Simulation summary

Within r2SCAN+rVV10, Rb2CoMnS4 (space group Fddd) is found to have a magnetic moment on the cobalt atom of 2.36 Bohr magnetons, a magnetic moment on the manganese atom of -3.04 Bohr magnetons and a magnetic moment on the sulfur atom of 0.15 Bohr magnetons. Within r2SCAN, BaCuPuO5 (space group C2/c) is found to have a magnetic moment on the copper atom of -0.30 Bohr magnetons and a magnetic moment on the plutonium atom of 1.57 Bohr magnetons. tetragonal Pt12Co3V (space group P4/mmm) was studied in r2SCAN, where its magnetic moment on the vanadium atom equals 1.38 Bohr magnetons. Tl3CeBi2S6 (space group C2/m) was studied in r2SCAN+rVV10, where its magnetic moment on the cerium atom equals 1.00 Bohr magnetons. Within r2SCAN, tetragonal Ag4PtPd5 (space group P4/mmm) is found to have a magnetic moment on the platinum atom of 0.38 Bohr magnetons. trigonal TiNpMnO6 (space group P-31c) was studied in r2SCAN+U, where its magnetic moment on the manganese atom equals 4.30 Bohr magnetons, its magnetic moment on the neptunium atom equals 1.12 Bohr magnetons, its magnetic moment on the titanium atom equals 0.05 Bohr magnetons and its magnetic moment on the oxygen atom equals -0.04 Bohr magnetons. monoclinic Fe7Hf2 (space group C2/m) was studied in r2SCAN, where its magnetic moment on the hafnium atom equals -0.46 Bohr magnetons. CrFeP2 (space group Pmn21) was studied in r2SCAN, where its magnetic moment on the chromium atom equals 1.88 Bohr magnetons and its magnetic moment on the iron atom equals 1.39 Bohr magnetons. monoclinic PtRh5Fe6 (space group P2/m) was studied in r2SCAN, where its magnetic moment on the platinum atom equals 0.50 Bohr magnetons. tetragonal Ir3NiCa2Ge4 (space group P-4m2) was studied in r2SCAN, where its magnetic moment on the nickel atom equals 0.33 Bohr magnetons. Within r2SCAN, tetragonal IrFeZr2 (space group P4/mmm) is found to have a magnetic moment on the zirconium atom of -0.27 Bohr magnetons, a magnetic moment on the iron atom of 1.82 Bohr magnetons and a magnetic moment on the iridium atom of 0.17 Bohr magnetons. Within r2SCAN, rhombohedral TaEuBa2O6 (space group R-3) is found to have a magnetic moment on the europium atom of 5.92 Bohr magnetons. Within r2SCAN+rVV10, delafossite CeKS2 is found to have a magnetic moment on the cerium atom of 0.99 Bohr magnetons. When it is measured, the ordered moment is 0.32 μB (delafossite, rhombohedral, for Ce, 0.072 K, neutron powder diffraction). TlCaTiBr6 (space group C2/c) was studied in r2SCAN+U+rVV10, where its magnetic moment on the titanium atom equals 0.89 Bohr magnetons. Within r2SCAN+U, orthorhombic VCr2O6 (space group Pbcn) is found to have a magnetic moment on the chromium atom of 2.08 Bohr magnetons and a magnetic moment on the vanadium atom of 0.16 Bohr magnetons. Within r2SCAN, triclinic Au2Pt5Pd5 (space group P-1) is found to have a magnetic moment on the gold atom of 0.05 Bohr magnetons.